{"formula": "NbPd5Si", "sg": "P4/mmm", "xc": "DFT-PBEsol", "ΔE_f [eV/atom]": -0.54}
{"formula": "(211)-oriented RhPb2 surface", "sg": "I4/mcm, tetragonal", "xc": "DFT-r2SCAN", "surface energy γ [J m-2]": 0.59}
{"formula": "amorphous La0.8P0.2O1.7 on GaN", "xc": "dielectric-dependent PBE0", "remark": "a learned potential made the glass", "calculated insulator bandgap E_g [eV]": 5.87}
{"formula": "AcGaAlH", "sg": "P3m1, trigonal", "xc": "r2SCAN shifted to the HSE06 gap", "n_⊥c (λ = 589 nm)": 4.44, "real part of the refractive index for E ∥ c at 589 nm": 3.32}
{"formula": "LaAgAuGe2", "sg": "I-4m2, tetragonal", "xc": "DFT-r2SCAN", "zz component of the La electric-field-gradient tensor in its principal axis system [×10²¹ V/m²]": 1.81, "La quadrupolar asymmetry parameter η_Q": 0.00, "modulus of the lanthanum nuclear quadrupole coupling e²Qq/h [MHz]": 9.01, "highest La NQR frequency [MHz]": 1.93, "zz component of the Ag electric-field-gradient tensor in its principal axis system [×10²¹ V/m²]": -3.38, "Ag quadrupolar asymmetry parameter η_Q": 0.00}
{"formula": "Ba8Pt3Au2", "sg": "C2/m, monoclinic", "xc": "DFT-r2SCAN", "worst-axis ρ_0λ [×10⁻¹⁶ Ω m²]": 87.2}
{"formula": "NiHfTeO6", "sg": "P-31c, trigonal", "xc": "r2SCAN+U", "mean combined spin moment of each Ni atom and the polarization it induces [μB]": 2}
{"formula": "vacancy-ordered double perovskite Rb2SnBr6", "sg": "Fm-3m", "case": "on the r2SCAN+rVV10 structure", "xc": "r2SCAN+rVV10 with independent particles and HSE06's gap, where absorption reaches 1 per μm", "calculated opt. band gap [eV]": 2.76}
{"formula": "Rb2NaScAt6", "sg": "Fm-3m, cubic", "xc": "DFT-HSE06", "calculated bandgap [eV]": 2.91}
{"formula": "In6AlP3As4", "sg": "R3m, rhombohedral", "case": "P = 3 GPa", "xc": "DFT-r2SCAN", "calculated bandgap [eV]": 0.00}
{"formula": "LaYMg", "sg": "C2/m, monoclinic", "xc": "DFT-r2SCAN", "calculated bandgap [eV]": 0.00}
{"formula": "amorphous Sb33Ag11S39Te17", "xc": "r2SCAN+rVV10", "remark": "a learned potential made the glass", "volumetric mass density [g/cc]": 5.07}
{"formula": "Tb2Co2I", "sg": "P63/mmc, hexagonal", "xc": "DFT-r2SCAN", "remark": "without LO-TO splitting", "highest optical phonon frequency at Γ [cm^-1]": 256}
{"formula": "Cu2GaCrO4", "sg": "P-3m1, trigonal", "xc": "DFT-HSE06", "calculated bandgap [eV]": 2.85, "measured": "CuGa0.5Cr0.5O2 (alloy, rhombohedral delafossite, R-3m): optical gap 3.2 eV (film, 10 K, UV-Vis transmittance)"}
{"formula": "(101)-oriented Co2GeAs surface", "sg": "Pmn21, orthorhombic", "xc": "RPBE", "DFT-RPBE adsorption energy E_ads of H [eV]": -0.20}
{"formula": "MgRh2Sb", "sg": "Fm-3m", "xc": "DFT-r2SCAN", "avg. Bader charge (Mg) [e]": 1.62, "avg. Bader charge (Rh) [e]": -0.94, "avg. Bader charge (Sb) [e]": 0.25}